## Ni(SbO3)2 (P42/mnm, 18 atoms per cell, 50 K, neutron powder diffraction)
Experimental results
unit cell volume: 197.1 Å³

## ZrV2 (Fd-3m, 24 atoms per cell)
Experimental results
unit cell volume: 413.5 Å³

## Ni2SiO4 (olivine, Pnma, 28 atoms per cell, single crystal, 300 K, Pbnm setting, single-crystal XRD)
Experimental results
unit cell volume: 283.3 Å³

## UH2O4 (Pbca, 28 atoms per cell, diffraction)
Experimental results
unit cell volume: 352.6 Å³

## Tl2ZnF4 (K2NiF4 type, I4/mmm, Z = 2)
Experimental results
unit cell volume: 237.6 Å³

## Ce2Si7Rh15 (Pm-3m, 48 atoms per cell, 293 K, diffraction)
Experimental results
unit cell volume: 685.7 Å³

## K2CuF4 (I41/acd, Z = 8, diffraction)
Experimental results
unit cell volume: 872.3 Å³

## TiAg2O3 (C2/c, 48 atoms per cell, diffraction)
Experimental results
unit cell volume: 632.8 Å³

## C6H4N3I (Cmce, 112 atoms per cell, 120 K, diffraction)
Experimental results
unit cell volume: 1472 Å³

## BaSrFe4O8 (BaCaFe4O8 type, P-31m, 14 atoms per cell, powder, X-ray and neutron diffraction)
Experimental results
unit cell volume: 208.4 Å³

## Sr4CN4 (Pnma, Z = 4, 150 K, diffraction)
Experimental results
unit cell volume: 673.9 Å³

## Cs2CuF6 (K2PtCl6 type, Fm-3m, 36 atoms per cell)
Experimental results
unit cell volume: 699.3 Å³